1. InAlPSb [R3m]: r2SCAN meta-GGA calculated energy gap 0.00 eV
2. chalcopyrite AlCuS2: mTASK calculated energy gap 2.95 eV; vs expt.: band gap 3.5 eV (optical absorption and thermoreflectance)
3. SnCdCu2SeS3 [Cm]: HSE06 hybrid DFT calculated energy gap 1.08 eV
4. C21H14N4 [P-1]: HSE06 hybrid DFT calculated energy gap 4.28 eV